Computed values

C$_{18}$H$_{18}$BNO (P$\bar{1}$, no. 2) by r2SCAN+rVV10 => electrons per atom (filled shells, C 2p) 2.8, band centre from the valence band top (filled shells, C 2p) -4.95 eV, electrons per atom (filled shells, H 1s) 0.7, band centre from the valence band top (filled shells, H 1s) -6.15 eV, electrons per atom (filled shells, B 2p) 1.9, band centre from the valence band top (filled shells, B 2p) -3.86 eV
Ni$_{2}$Sc$_{2}$Ti (P4/mbm, no. 127) by DFT (r2SCAN) => permittivity at 633 nm (ε1) -0.06, permittivity at 633 nm (ε2) 20
Sr2YTaO6 (I4/m) by the RPA on formation and cohesion (on r2SCAN's orbitals) => cohesive energy by the RPA 6.47 eV per atom, formation energy by the RPA -3.46 eV per atom
S$_{26}$V$_{13}$W (P$\bar{3}$, no. 147) by DFT (r2SCAN) => volume 18 Å³ per atom
C16H14CdN6S4 (P-1) by r2SCAN+rVV10 => gap slope with pressure 63.5 meV/GPa, calculated gap slope with log volume -0.96 eV, calculated least direct gap slope with log volume -0.58 eV, hydrostatic bulk modulus 15.1 GPa
RuAl (110) coating on rutile-type SnO$_{2}$ (101) by r2SCAN+rVV10 (remark: this method failed its lab check) => work of separation 2.83 J/m², work of adhesion (at most twice the metal's surface energy) 2.83 J/m², contact angle 87 degrees
Ba$_{5}$Hg (C2/m, no. 12) by DFT (r2SCAN) => nearest neighbours (Ba–Hg) 3.53 Å, nearest neighbours (Ba–Ba) 4.04 Å
Cu$_{2}$LaSn$_{2}$ (P4/nmm, no. 129) by DFT (r2SCAN) => volume 21 Å³ per atom; vs experiment: volume 20.94 Å³/atom (diffraction)
MnP$_{2}$Pd$_{7}$ (I4/mmm, no. 139) by DFT (r2SCAN) => formation energy -0.5 eV per atom
interface of β-Al$_{1.5}$In$_{0.5}$O$_{3}$ with β-Al$_{0.5}$In$_{0.5}$GaO$_{3}$, strained to β-Ga$_{2}$O$_{3}$ (001) by a dielectric-dependent hybrid with spin–orbit coupling (remark: this method failed a lab check: barrier for holes) => hole barrier from the first layer into the second -0.472 eV
In$_{2}$O$_{6}$SnSr (R$\bar{3}$, no. 148) by hybrid DFT (HSE06) => calculated smallest direct gap 3.918 eV
BiIn3Te2 (I4/mmm), (110) surface, ending in BiIn3Te2 over BiIn3Te2 by r2SCAN+rVV10 => surface energy 0.4 J/m²
rhombohedral MgAl$_{2}$Se$_{4}$ (0001) on cubic AlAs (110) by r2SCAN+rVV10 => work of separation 0.17 J/m², shortest distance across 3.58 Å, interface dipole -0.06 eV
BaGa$_{2}$Zn$_{2}$ (I4/mmm, no. 139), spin-orbit: if heavy by anisotropic Eliashberg theory in r2SCAN => superconducting temperature by anisotropic Eliashberg theory in r2SCAN, with any correction for spin-orbit coupling 1.6 K
ZnCrSnS4 (Imma) by DFT (r2SCAN) => shear modulus 32.3 GPa, Young's modulus 84.8 GPa, Poisson ratio 0.31, density 4.33 g/cm³, hydrostatic bulk modulus 75.6 GPa, universal anisotropy index 0.47
ZnPSeS2 (C2/m) by r2SCAN+D4 => shear modulus 17 GPa, Young's modulus 44 GPa
Au$_{4}$GaY$_{5}$ (P4/mmm, no. 123) by DFT (r2SCAN) => permittivity at 633 nm (ε1) -3.8, permittivity at 633 nm (ε2) 12
alpha-zirconium oxyphosphate by DFT (r2SCAN) => mean on site force constant (Zr) 389 N/m, mean on site force constant (P) 1011 N/m, mean on site force constant (O) 339 N/m
I4/mmm CaO2(001) on F-43m CuCl(100) by r2SCAN+rVV10 => work of separation 0.388 J/m², shortest distance across 1.97 Å, interface dipole -1.28 eV
AgAlGeSe4 (I-4) by r2SCAN+rVV10 and r2SCAN (remark: signs depend on the cell's orientation) => piezoelectric strain coefficient (d14) -6.1 pC/N, piezoelectric strain coefficient (d15) -3.4 pC/N, piezoelectric strain coefficient (d31) 1.4 pC/N, piezoelectric strain coefficient (d36) -7.4 pC/N
C$_{16}$H$_{13}$IN$_{2}$O (P$\bar{1}$, no. 2) by r2SCAN+rVV10 => electrons per atom (filled shells, N 2p) 3.5, band centre from the valence band top (filled shells, N 2p) -3.88 eV, electrons per atom (filled shells, I 5p) 4.9, band centre from the valence band top (filled shells, I 5p) -1.57 eV
AlCuPt (Imm2, no. 44) by DFT (r2SCAN) => formation energy -0.6 eV per atom
NiSi$_{2}$/SiGe (110) by DFT (r2SCAN) => interface energy 0.98 J/m²
Au5In (P-6m2) by DFT-PBEsol (remark: without LO-TO splitting) => highest zone-center phonon 150 cm⁻¹